Simulation summary

| crystal | space group | system | functional | remark | result | observed |
|---|---|---|---|---|---|---|
| Sn2GeS2Se4 | C2/m | 2D form, 1 ML | r2SCAN+D3(BJ) | - | energy of cleavage 0.31 J/m^2 | - |
| RbBe2(BO3)F2 | R-3c | - | r²SCAN | - | F 2p orbital occupancy per atom 5.7; occupied F 2p band centre relative to the VBM -1.81 eV | - |
| D019 Co3Pt | - | 120° magnetically ordered state | GGA-PBEsol | doubtful | mean density of states in a window of roughly ±0.2 eV centred on E_F 2.991 states/eV per atom; maximum atom-resolved spin moment 0.656 μ_B; E − E(parallel-spin start) 296.4 meV per Co atom | - |
| palladium(IV) fluoride | Fdd2 | for T = 300 K | r²SCAN | - | lattice thermal conductivity along the a axis 3.9 W/(m·K); lattice thermal conductivity κ_l in the b direction 5.2 W/(m·K); c-axis lattice thermal conductivity 2.8 W/(m·K) | - |
| 2H-WTe2 | P63/mmc | at 2 GPa | DD-RSH-CAM | - | calculated electronic band gap 1.06 eV | WTe2 (1T' monolayer, Pmn21): band gap = 0.06 eV (monolayer, film, ARPES) |
| (1 1 -1) LuBiO3 surface | C2/c | outermost layer O, subsurface BiO2, from the bulk band edges | HSE06 | - | surface electron affinity χ 3.14 eV | - |
| YScGa2N4 | I-4m2 | - | RPA@r2SCAN | - | ΔE_f -0.98 eV/atom | - |
| TiFe4Sn | F-43m | - | r²SCAN | - | optical absorption per unit volume of a small spherical particle in water between 400 and 700 nm 13 μm²/μm³; optical absorption per unit volume of a small spherical particle in water between 700 and 1350 nm 4.3 μm²/μm³ | - |
| Sc3AuO | I4/mcm | - | r²SCAN | - | Sc 3d orbital occupancy per atom 1.8; occupied Sc 3d band center relative to the Fermi level -2.21 eV; Au 5d orbital occupancy per atom 9.5; occupied Au 5d band center relative to the Fermi level -5.16 eV; O 2p orbital occupancy per atom 5.0; occupied O 2p band center relative to the Fermi level -6.99 eV | - |
| ordered BaI1.5Br0.5 | C2/m | - | r2SCAN+rVV10 | - | Ba 5p orbital occupancy per atom 6.0; occupied Ba 5p band centre relative to the VBM -11.99 eV; I 5p orbital occupancy per atom 5.7; occupied I 5p band centre relative to the VBM -0.87 eV; Br 4p orbital occupancy per atom 5.8; occupied Br 4p band centre relative to the VBM -2.07 eV | - |
| Sb27Si12Se61 glass | - | - | r²SCAN | a learned potential made the glass | DC dielectric constant 17.485 | - |
| (1 0 0) strontium zincate surface | Pnma | 8.7 Å thick | rigid-ion Morse (force field) | doubtful: the cells may differ in a second way, such as a distortion that only some of them made, so their differences needn't come from the stated change | surface energy per unit area 1.34 J/m^2 | - |
| AlSnS2 | I4/mcm | - | r²SCAN | - | ΔE_f -0.79 eV/atom | - |
| Nb2VFe | P4/mmm | - | r²SCAN | - | ΔE_f 0.02 eV/atom | - |
| ZnMnScS4 | Imma | - | r²SCAN | - | occupied S 3p band center relative to the Fermi level -3.18 eV | - |
| Fr2KYF6 | Fm-3m | - | r²SCAN | - | calculated electronic band gap 7.19 eV | - |
| MnRh5Pt2 | I4/mmm | - | r²SCAN | - | unscreened plasma frequency 3.88 eV; rms band velocity at the Fermi level 2.60 ×10⁵ m/s; ρλ 9.39 ×10⁻¹⁶ Ω m²; ħω_p,min 3.87 eV; highest plasma frequency ω_p in any direction 3.90 eV; ρλ product along the best axis 9.37 ×10⁻¹⁶ Ω m² | - |
| (0 0 1) MgSe2 surface | Pnnm | outermost layer MgSe2, subsurface MgSe2, from the bulk band edges | r²SCAN | - | surface electron affinity χ 4.03 eV | - |
| Y4COS2 | P2/m | - | r²SCAN | - | optical absorption per unit volume of a small spherical particle in water between 400 and 700 nm 24 μm²/μm³; optical absorption per unit volume of a small spherical particle in water between 700 and 1350 nm 19 μm²/μm³ | - |
| Rb2CaNiF6 | Fm-3m | - | r2SCAN+U | - | average spin moment per Ni atom including induced moments 2 μ_B | - |
| Cs4BeH6 | Cm | - | r2SCAN+rVV10 | - | hole effective mass along b 2.1 m_0; hole band mass in a direction inclined at 13° to [001] 10 m_0; hole effective mass at 13° from the normal to the bc plane 32 m_0 | - |
| NiV(BO3)2 | P-1 | - | r2SCAN+U | - | Néel transition temperature 53 K; mean-field estimate of the ordering temperature 78 K; asymptotic Curie temperature -50 K; bandwidth of the spin-wave dispersion 42 meV; fastest spin-wave speed 9.5 km s⁻¹; lowest magnon velocity 4.9 km s⁻¹ | - |
| KLa(CO3)2 | C2/c | - | HSE06 | - | calculated smallest direct gap 6.21 eV; calculated energy gap including spin-orbit interaction 6.21 eV | - |
| MgBeSn2P4 | I-4 | - | r2SCAN + spin-orbit coupling | - | intrinsic thermopower at 900 K with a scattering rate proportional to the density of states -313 μV/K | - |